DFT (r2SCAN) predicts that Ag2In2Ga [C2/m] has a nearest neighbours (Ag–Ga) of 2.65 Å and a nearest neighbours (Ag–In) of 2.97 Å. DFT (r2SCAN) gives the (001) facet of Y₂Hf₂N₃ [C2/m, #12] (Hf-terminated, with N beneath) an outer atoms move out from slab middle (Hf) of -0.11 Å. DFT (r2SCAN) gives RaSrCaSeO6 [F-43m] an electrons per atom (filled shells, Se 4p) of 1.4, a band centre from the valence band top (filled shells, Se 4p) of -5.85 eV, an electrons per atom (filled shells, O 2p) of 5.1 and a band centre from the valence band top (filled shells, O 2p) of -2.06 eV. r2SCAN+rVV10 predicts that BaAs₂ [Pc, #7] has an elastic constant (C46) of 2.7 GPa. HSE06 with spin–orbit coupling predicts that n-type carriers in Ag₃GeF₇ [Cm, #8] has a Seebeck coefficient at 900 K (doping 1e+18 per cm³) of -566 μV/K, a Seebeck coefficient at 900 K (doping 1e+19 per cm³) of -368 μV/K and a Seebeck coefficient at 900 K (doping 1e+20 per cm³) of -182 μV/K. DFT (r2SCAN) gives Tm3PbC [Pm-3m] a formation energy of -0.74 eV per atom. r2SCAN with HSE06 band edges predicts that V(Cu) in Cu₂InGaS₄ [I4̄, #82] (2a site (0, 0, 0), most favorable growth conditions for the defect) has a formation energy with Fermi level in mid gap of 0.06 eV. DFT (r2SCAN) gives a neutral Sb-on-As antisite in In4AsSb3 [P-1] (32-atom cell, from the pure elements) a formation energy of 0.20 eV. DFT (r2SCAN) predicts that Zr₄Ru₇Si₆ [Im3̄m, #229] has a formation energy of -0.83 eV per atom. DFT (r2SCAN) predicts that a neutral P vacancy in CrPO5 [Cc] (28-atom cell) has a mean outward shift of the defect site's first shell of neighbours of 0.195 Å and a largest shift of a host atom of 0.325 Å. DFT (LDA) predicts that BiAs₂PS₆ [Pm, #6] (remark: doubtful: it includes the strain energy of another functional's geometry) has a formation energy of -0.24 eV per atom. hybrid DFT (HSE06) gives Rb₄KTlCd₂Ga₂Se₈ [P2₁, #4] a theoretical least direct gap of 2.62 eV, a density of 4.41 g/cm³ and an energy above competing phases of -1 meV/atom. r2SCAN+U+rVV10 predicts that Cs3Fe2Cl9 [P63/mmc] has a bulk modulus of 17 GPa. r2SCAN+U predicts that Na2Mg2Fe2(SO4)3(SeO4)3 [R3] has a field gradient Vzz (Se) of 4.46 ×10²¹ V/m², a field gradient's asymmetry (Se) of 0.75, a field gradient Vzz (S) of 1.86 ×10²¹ V/m², a field gradient's asymmetry (S) of 0.93, a quadrupole coupling size (S) of 3.13 MHz and a highest NQR line (S) of 1.77 MHz. r2SCAN+rVV10 predicts that Cu2MgSiS4 [Pmn21] has a theoretical least direct gap of 2.23 eV. Experiment gives Cu2MgSiS4 (Pmn21) a band gap of 3.2 eV (powder, UV/Vis/NIR diffuse reflectance). r2SCAN+U gives Ce₂Zr₂O₇ [Fd3̄m, #227] a mean Bader charge (Ce) of 2.16 e, a mean Bader charge (Zr) of 2.68 e and a mean Bader charge (O) of -1.38 e. DFT (r2SCAN) gives Pd₂AsSe [P2₁/c, #14] a formation energy of -0.33 eV per atom. DFT (r2SCAN) gives MgNiIn [Fddd, #70] an electrons per atom (filled shells, Ni 3d) of 9.0, a band centre from the Fermi level (filled shells, Ni 3d) of -1.74 eV, an electrons per atom (filled shells, In 5s) of 1.3, a band centre from the Fermi level (filled shells, In 5s) of -6.05 eV, an electrons per atom (filled shells, In 5p) of 2.8 and a band centre from the Fermi level (filled shells, In 5p) of -3.47 eV. DFT-PBEsol gives Nb substituting for Pa in PaO2 [Fm-3m] (1 in 8) a density of states within about 0.4 eV of the Fermi level of 1.077 states/eV per atom. DFT-PBEsol gives Y3Ag2Ga [P4/mmm] a volume of 22.6 Å³ per atom. DFT (r2SCAN) predicts that B2 RhBe has a superconducting temperature at other mu star (0.10) of 0.51 K and a superconducting temperature at other mu star (0.16) of 0.00 K. DFT (r2SCAN) predicts that Sr₂Cu₂NpS₅ [C2/m, #12] has a sizes of spin moments (with spin-orbit coupling, Np) of 2.83 μB. r2SCAN+rVV10 predicts that C3H9AlCl2OSi [P21/c] has an elastic constant (C11) of 12.1 GPa, an elastic constant (C12) of 4.6 GPa, an elastic constant (C13) of 4.7 GPa, an elastic constant (C22) of 15.3 GPa, an elastic constant (C23) of 6.2 GPa and an elastic constant (C33) of 10.5 GPa. PBEsol+DMFT predicts that V2CoMg [F-43m] has a largest lasting moment of a d shell in the paramagnet of 2.442 μB and a largest instantaneous moment of a d shell of 2.882 μB.